DFT results

CuAu-I ordered InGaAs2 (#115), complex formed by beryllium on the gallium site and zinc on the gallium site, ordered mixed crystal; HSE06 (remark: shallow levels aren't counted); charge state with the lowest formation energy at every E_F in the gap: -2 e
Yb(NH2)2 (#141); r2SCAN; density ρ: 4.97 g/cm3
calcium fluoride (#62), sodium on the calcium site; r²SCAN with HSE06 band edges (remark: further charges may be stable); unpaired electron number in the q = 0 state: 1; unpaired electron number in the q = -1 state: 0.00
Sc3MgRh (#12); r2SCAN; total magnetic moment per atom: 0.18 μB per atom
non-crystalline Hf29.3Zr4O66.7; r²SCAN+rVV10 (remark: a learned potential made the glass); ion-clamped dielectric constant: 4.49; ε(0): 20.4
(0001)-oriented BiTiRuO6 surface (#149); r2SCAN; E_vac − E_VBM: 4.99 eV
NbRhGe (#216), rhodium vacancy; r²SCAN with HSE06 band edges; (+/0) charge transition level above the VBM: 1.30 eV; (+/0) charge transition level below the CBM: 0.04 eV
kotoite-type cobalt orthoborate; r²SCAN+U; shortest B–O bond length: 1.37 Å; shortest Co–O bond length: 2.07 Å
KBa3NpS6 (#167); r²SCAN+rVV10 shifted to the HSE06 gap; calculated onset energy in excess of the band gap E_g: 0.02 eV; direct-transition absorption onset at α = 10 × 10⁴ cm⁻¹: 2.56 eV; 589 nm absorption coefficient due to k-conserving transitions: 0.70 per μm; ideal solar cell efficiency for a 0.5 μm thick absorber with direct absorption only: 20.9 %
ZnGeAsP (#9), germanium on the zinc site; r²SCAN with HSE06 band edges (remark: further charges may be stable); (2+/+) charge transition level above the VBM: 0.92 eV; (2+/+) charge transition level below the CBM: 0.68 eV; (+/0) charge transition level above the VBM: 1.19 eV; (+/0) charge transition level below the CBM: 0.42 eV
NdSeF (P4/nmm); r2SCAN; modulus of elasticity in shear: 48.5 GPa; Young's modulus (Y): 124 GPa; ν: 0.28; density ρ: 6.88 g/cm3; B: 94.9 GPa; elastic anisotropy (universal index): 0.24
MnFe5Pt6 (#65); r2SCAN; electric field gradient V_zz at Mn: -1.97 ×10²¹ V/m²; EFG asymmetry (Mn): 0.43; magnitude of e²qQ/h at the Mn site: 15.7 MHz; highest pure quadrupole resonance frequency of manganese: 4.56 MHz
Zn2V3O8 (#1); r²SCAN+U and HSE06 (remark: signs depend on the cell's orientation); e31 coefficient: 0.35 C/m2; e32 coefficient: 0.14 C/m2; e33 coefficient: 0.05 C/m2; e34 coefficient: -0.06 C/m2; e35 coefficient: -0.33 C/m2; e36 coefficient: -0.10 C/m2
sodium bismuth titanate (#146); derived from HSE06, and from the study of self-trapping (r²SCAN, with the carrier's self-interaction removed), with any spin-orbit correction; calculated band gap (including any spin-orbit correction) minus the self-trapped electron level depth: 2.94 eV
AgBiTe2 (R-3m); HSE06+SOC; intrinsic Seebeck coefficient at 300 K: 15 μV K⁻¹; intrinsic Seebeck coefficient at 600 K: 24 μV K⁻¹; intrinsic Seebeck coefficient at 900 K: 23 μV K⁻¹
cobalt(III) bromide (#12); r²SCAN+rVV10; isotropic shear modulus μ (Hill approximation): 15.38 GPa; E_VRH: 38.62 GPa; ν (Hill average): 0.255
Mg4Te3S (#31); r²SCAN and r²SCAN+rVV10; maximum n³r/ε with ε along the applied field: 0.69 pm/V
CaNb2O4 (#57); HSE06; volume per atom: 12.5 Å³/atom [measured: volume 12.55 Å³/atom (diffraction)]
C14H6K2O18Tb2 (P-1), (01-1) surface, ending in H (out of HO) over half a plane of H, K, O, O (out of HO) and H, from the bulk band edges; r²SCAN+rVV10 (remark: 4f levels left out); E_vac − E_VBM: 6.03 eV
Be2Br3Cl (#1); RS-DDH; calculated band-gap energy: 8.37 eV
MgGa2TiO6 (#146); r2SCAN; elastic constant C11: 356 GPa; elastic constant C12: 169 GPa; elastic constant C13: 119 GPa; elastic constant C33: 330 GPa; elastic constant C44: 80.3 GPa; elastic constant C14: 21.3 GPa
C12H10Co2O11S2 (#15); r²SCAN+rVV10; formation energy: -0.68 eV atom⁻¹
Sr2CuO2Cl (#166); r2SCAN; elastic constant C11: 89.5 GPa; elastic constant C12: 45.6 GPa; elastic constant C13: 36.2 GPa; elastic constant C33: 86.6 GPa; elastic constant C44: 17.6 GPa; elastic constant C14: 4.4 GPa
HoSI (Pmmn); r²SCAN+rVV10; elastic constant C44: 9.6 GPa; elastic constant C55: 12.9 GPa; elastic constant C66: 22.8 GPa
(101)-oriented FeCo3Ga2 surface (#123), 8.1 Å thick layer; PET-OMat-S (machine-learned potential); specific surface energy: 2.24 J/m^2
C24H18Cl4N2O8 (#2); r²SCAN+rVV10; elastic constant C24: -7.4 GPa; elastic constant C25: 0.2 GPa; elastic constant C26: -9.1 GPa; elastic constant C34: -3.4 GPa; elastic constant C35: -10.6 GPa; elastic constant C36: 2.9 GPa
Th3TlC (#221); r²SCAN+rVV10; total magnetic moment per atom: 0.00 μB per atom
Sr5Te4Se (#139), at T = 300 K; r²SCAN+rVV10; frequency ω at which the normalized cumulative κ_L reaches 50%: 54 cm-1; frequency ω at which the normalized cumulative κ_L reaches 90%: 97 cm-1
α-LiAlSi2O6; PBE; formation energy: -2.76 eV atom⁻¹ [measured: formation enthalpy -730.1 kcal/mol (α spodumene, 298 K)]
(110)-oriented Ag2CdGeTeSe3 surface (#8), outermost layer a half layer of Se, subsurface Ag and Se, from the bulk band edges; HSE06; E_vac − E_CBM: 5.38 eV
KCuZrSe3 (#63); HSE06; total magnetic moment per atom: 0.00 μB per atom
Ca2MgCdZr2Ti2O12 (#77); r2SCAN; volume per atom: 11.7 Å³/atom